Experimental results

Measurements on P2O3 (P21/m, 20 atoms per cell, diffraction) yield a unit cell volume of 332.1 Å³.

By experiment, one obtains for ZnH6C5O4 (P2/c, Z = 4, 293 K, diffraction) a unit cell volume of 618.3 Å³.

Measurements on Nb3Al (Cr3Si type, Pm-3n, 8 atoms per cell, as cast) yield a unit cell volume of 139.6 Å³.

Measurements on K2O (fluorite or antifluorite, Fm-3m, 12 atoms per cell) yield a unit cell volume of 268.7 Å³.